* HfNiPd [No. 107]: PBEsol+DMFT largest long-lived d-shell local moment in the paramagnetic state 0.074 μB, highest instantaneous on-site magnetic moment of the d electrons 1.000 μB, m*/m_band 1.134
* AgCLa2Ru [No. 123]: r²SCAN C_abs/V of a small sphere in water (400–700 nm) 23 μm²/μm³, C_abs/V of a small sphere in water (700–1350 nm) 5.7 μm²/μm³
* CoCu3Ni4 [No. 10], (001)-plane biaxial strain: +2%: HLE17 calculated VBM–CBM gap 0.00 eV
* F3O4PSn3 [No. 146]: DSH calculated VBM–CBM gap 5.91 eV [expt.: optical gap 4.31 eV (at room temperature, by diffuse reflectance, on a powder)]
* NiSi/Si(100) metal-semiconductor junction, with segregated Ag: r2SCAN with HSE06 band edges (remark: this method failed its lab check) electron Schottky barrier 0.55 eV, hole Schottky barrier 0.57 eV
* AuN2Sr8 [No. 12]: r2SCAN+rVV10 main component Vzz of the EFG tensor at N -0.77 ×10²¹ V/m², EFG asymmetry (N) 0.79, N quadrupolar coupling magnitude 0.379 MHz, frequency of the uppermost N NQR line 0.360 MHz
* S2TeZn3 [No. 24]: HSE06 lowest ω_opt(Γ) (< 0 if imaginary) 52.19 cm-1
* CsMnP6O18 [P-1]: r2SCAN+U occupation n_2p per O atom 4.9, barycentre of the filled part of the O 2p band referenced to the valence band edge Ev -3.26 eV
* Zn_Ga at the TiN(111)/GaN(10-10) interface, 3.03×10¹⁴ atoms/cm²: r²SCAN (remark: the reference site may not be converged; a lone dopant may differ; an idealized interface; this method failed its lab check on Si and Ge) interface segregation energy with respect to a bulk-like site in GaN -1.55 eV
* Hg3S6Se2Zn5 [No. 156], under biaxial strain of +1.6% in the (0001) plane, other dimensions fixed: Stillinger-Weber (force field) strain energy per atom 6.144 meV per atom, mean in-plane normal stress in the tension-positive convention 2.698 GPa
* Pt4Sr5 [No. 62]: r²SCAN bulk modulus K 41 GPa
* Cl4Cs2NpO2 [No. 139]: r2SCAN+rVV10 net magnetic moment μ 0.11 μB/atom
* (10-1)-oriented BaP2Pd3 surface [No. 12]: r²SCAN surface energy 0.80 J/m²
* ordered Hf0.8Zr0.2Ni [No. 123]: PBEsol average volume per atom 15.5 Å³/atom
* Ni2Si on BP(001): r²SCAN γ_int 1.30 J/m²
* AlCu2Ti3 [No. 123]: r²SCAN average volume per atom 14.9 Å³/atom
* Fr2H5Rb3 [No. 12]: r2SCAN + spin-orbit coupling spin splitting ΔEVB 0.00 meV, valence-band linear Rashba/Dresselhaus spin-splitting coefficient 0.00 eV Å, spin splitting ΔCB 0.00 meV, SOC-induced spin-splitting parameter α (conduction band) 0.00 eV Å
* Hg2MgS4Zn [No. 121]: PBEsol directional harmonic mean hole mass ⟨1/mh*⟩⁻¹ 0.258 mₑ, modulus of rigidity (Hill average) 19.40 GPa, modulus of elasticity (Hill average) 52.82 GPa, elastic constant C11 80.09 GPa, elastic constant C12 56.71 GPa
* PoSe2 [No. 12]: r2SCAN's bands fitted to HSE06's (with spin-orbit coupling) SOC-included HSE06 gap of the input bands 0.49 eV
* In4SeS5 [Pmmn], holes: HSE06 + spin-orbit coupling Seebeck coefficient S at T = 900 K and doping concentration 1e+18 cm⁻³ 712 μV/K, Seebeck coefficient S at T = 900 K and doping concentration 1e+19 cm⁻³ 519 μV/K, Seebeck coefficient S at T = 900 K and doping concentration 1e+20 cm⁻³ 323 μV/K, Seebeck coefficient S at T = 900 K and doping concentration 1e+21 cm⁻³ 147 μV/K
* Ba2BeUS5 [Cmc21]: r2SCAN+rVV10 average electron effective mass 10.00 mₑ
* hexagonal Hf(10-10)/rhombohedral double perovskite Ba2BiSbO6(10-11): r2SCAN+rVV10 (remark: this method failed a lab check: work of separation) work of interfacial separation 3.46 J/m²
* A15 Cr3Ge, under biaxial strain of -3% in the (001) plane, other dimensions fixed: HSE06 calculated VBM–CBM gap 0.00 eV [expt.: unstrained Cr3Ge (A15, Pm-3n): band gap 0 eV (a metal, no gap)]
* Ca4HoO(BO3)3 [Cm]: r²SCAN maximum thickness-shear electromechanical coupling coefficient k² 6.6 %, highest e31,f under substrate clamping 0.76 C m⁻², largest energy harvesting figure of merit e31,f²/ε 6.0 GPa